Calculated properties

crystal & space group & case & theory & result & measured \\
\hline
AgAuBr$_3$Cl & Cc & - & r2SCAN+rVV10 & average volume per atom 27.0 Å3/atom & - \\
CsNb$_2$Cl$_7$ & Fdd2 & - & r2SCAN+rVV10 & net spin moment 0.00 μ_B/atom & - \\
WOs$_3$Ir & P2$_1$/m & - & DFT (r2SCAN) & crystal density 21.89 g/cm³; crystal binding energy relative to isolated atoms 8.04 eV atom⁻¹; density of states at the Fermi energy 0.53 per eV per atom & - \\
NaInSe$_2$ & R-3m & +1.2% (0001) biaxial strain & DFT-PBEsol & strain component in the direction normal to (0001) -0.885 % & - \\
Cr$_2$S$_2$ICl & Pmm2 & - & r2SCAN+rVV10 & hole effective mass in the heaviest direction 5.12 mₑ; energy separation to the next band at the valence band maximum 0.19 eV; minimum CB to CB+1 separation ΔE$_{min}$ around the CBM 0.02 eV; minimum VB1–VB2 splitting over states near the VBM 0.00 eV & - \\
La$_2$Ti$_2$O$_7$ pyrochlore & - & - & DFT (r2SCAN) & theoretical VBM–CBM gap 3.27 eV & La2Ti2O7 (monoclinic perovskite, P21): band gap = 3.8 eV \\
purple plague (AuAl$_2$) & Fm-3m & at p = 7.5 GPa & EAM (force field) & average volume per atom 18.1 Å3/atom & AuAl2 (Fm-3m) at ambient pressure: volume = 18.00 Å³/atom (diffraction) \\
GaAlBAs$_3$ & P3m1 & - & PET-OMat-S (machine-learned potential) & lowest Γ-point phonon frequency excluding acoustic modes (imaginary reported as negative) 58.74 cm-1; average κ$_L$ at 300 K 20.09 W/mK; κ$_L$ perpendicular to c at 300 K 21.53 W/mK; c-axis component of the lattice thermal conductivity tensor at 300 K 17.21 W/mK; orientation-averaged phonon thermal conductivity at 300 K for isotopically pure material 20.36 W/mK & - \\